Simulation summary

According to r2SCAN+rVV10, Eu(OH)3 (europium(III) hydroxide) (#2) has a mean atomic volume of 9.1 Å3/atom.
At the r²SCAN level, BiScO4 (#15) shows a net spin moment of 0.00 μB per atom.
At the r²SCAN level, Li4ScSeBr5 (#12) shows a computed smallest valence-to-conduction band separation at the same k-point of 2.58 eV.
According to rev-vdW-DF2, TaI5 (tantalum pentaiodide) (#62) has a mass per unit volume of 5.89 g cm⁻³ and a formation energy ΔEcp relative to the most competing phases of -77 meV/atom. In experiments on it, the density is 5.8 g/cm³ (orthorhombic).
According to r²SCAN, Bi4Mn2Fe2O11 (#1) has a mass per unit volume of 7.95 g cm⁻³ and an atomisation energy per atom of 4.44 eV atom⁻¹.
At the GGA-PBEsol level, ScY2GaN4 (#166) shows a mass per unit volume of 5.899 g cm⁻³, an average nearest-neighbor distance ⟨dNN⟩ of 2.277 angstrom, a cell length a of 3.291 angstrom, a unit-cell edge length c of 31.38 angstrom and an average distance from the Y site to its 6 nearest neighbors of 2.362 angstrom.
At the vdW-DF-cx level, TlTa2Se4 (P3m1) shows an exfoliation energy per unit area of 28.0 meV Å⁻², an IP of the freestanding monolayer of 5.42 eV, a net sheet magnetisation of a free-standing layer of 0 μB per nm², a computed Eg(monolayer) − Eg(bulk) of 0.00 eV and a vacuum potential step across an isolated monolayer of 0.01 eV.
At the GLLB-SC level, pyrite iron(II) disulfide (under an applied pressure of 5 GPa) (remark: doubtful) shows a direction-averaged hole mass mh (harmonic mean) of 2.245 m₀.
At the PBEsol+DMFT at 600 K, paramagnetic level, NaCoSeCl (#129) (double counting: following, kelvin: 600) shows a DMFT gap in the paramagnetic phase of 0.0 eV, a mass renormalisation factor within DMFT of 1.8, a DMFT Sommerfeld coefficient per mole of formula units of 16.1 mJ/(mol K²), a largest long-lived local moment along one axis in paramagnetic DMFT of 0.6 μB and a maximum DMFT instantaneous local moment √⟨m_z²⟩ of 1.67 μB.
According to WC, TiCu2Al (#99) has an electronic density of states near the Fermi level (within about 0.2 eV) of 0.634 states/eV per atom and a ⟨vF⟩ of 3.630 10⁵ m/s.
According to SCAN, SnPbGe2 (#160) (remark: doubtful: it includes the strain energy of another functional's geometry) has an E_form of 0.13 eV atom⁻¹.
According to GGA-PBE, MoTaW2 (P4/mmm) (on the lattice of TiTaW2) has a computed band gap Eg of 0.00 eV.
At the r2SCAN+rVV10 level, 4H-germanium shows an E_form of 0.01 eV atom⁻¹.
At the GGA-PBEsol level, antifluorite sodium telluride shows a mean atomic volume of 31.8 Å3/atom. Experimentally, Na2Te (Fm-3m) has a volume of 32.60 Å³/atom (diffraction).
According to r2SCAN+D4, Nb2O2IBr3 (P1) has an E_form of -1.71 eV atom⁻¹.
According to r²SCAN, PbHfO3 (lead hafnate) (#161) has a mass per unit volume of 10.14 g cm⁻³.
At the r2SCAN+D4 level, (SCl3)(ICl4) (Cm) shows a mean atomic volume of 30.4 Å3/atom.
At the r2SCAN+rVV10 level, RbCa2BrF4 (#99) shows an E_form of -3.58 eV atom⁻¹.
According to GGA-PBEsol, Ge3Si (#156) (under biaxial strain of -3% in the (0001) plane) has a compression modulus of 93 GPa.
At the GGA-PBE level, Ta4Nb2Si3 (I4/mcm) shows a mass per unit volume of 11.25 g cm⁻³, a formation energy ΔEcp relative to the most competing phases of 12 meV/atom, an atomisation energy per atom of 7.26 eV atom⁻¹ and a DOS(EF) of 0.56 per eV per atom.
At the GGA-PBEsol level, RbTlS (#12) shows a computed smallest valence-to-conduction band separation at the same k-point of 1.89 eV.
At the r2SCAN+rVV10 level, PbMgAu2S4 (#82) shows an E_form of -0.35 eV atom⁻¹.
At the r2SCAN with spin-orbit coupling level, TlPbSeF (#160) shows a spin splitting at the top of the valence band with the r2SCAN meta-GGA of 68 meV, a Rashba parameter at the VBM (r2SCAN) of 1.00 eV Å, a uniaxial share of the spin texture around the valence band maximum, calculated with r2SCAN of 50 %, a CBM spin splitting (r2SCAN) of 5 meV and a Rashba coupling strength αR at the bottom of the conduction band in r2SCAN of 0.26 eV Å.
At the HSE level, Zn4ThN4 (P-3m1) shows a mean atomic volume of 13.7 Å3/atom.
According to r²SCAN, LuScRh2 (#225) has a net spin moment of 0.00 μB per atom.
According to r²SCAN, LuInF6 (#225) has an E_form of -3.56 eV atom⁻¹.
According to r2SCAN+U, VCl2 (Fd-3m) has a mean atomic volume of 22.5 Å3/atom.
According to HSE, Cd3Ti4S8Cl6 (#12) has a computed smallest valence-to-conduction band separation at the same k-point of 1.50 eV.
According to GW (G₀W₀@PBE), LiZnAs (lithium zinc arsenide) (#216) (in the LiZnP lattice) has a computed band gap Eg of 1.32 eV. Experiment gives unstrained LiZnAs (F-43m) a band gap of 1.51 eV.
At the PET-OMAD-S (machine-learned potential) level, HfTiC (#160) shows a lowest ω_opt(Γ) (< 0 if imaginary) of 197.4 cm-1.
According to LDA (VWN), a 2D slab of TaS2 (tantalum(IV) sulfide) (double layer, 180° relative rotation, S facing a hollow of the other layer) has an electronic density of states near the Fermi level (within about 0.2 eV) of 0.747 states/eV per atom.
According to GGA-PBEsol, GaAs (gallium(III) arsenide) has a conduction-band effective mass of 0.02 m₀. Experiment gives GaAs (F-43m) an electron mass of 0.068 m_e (zincblende).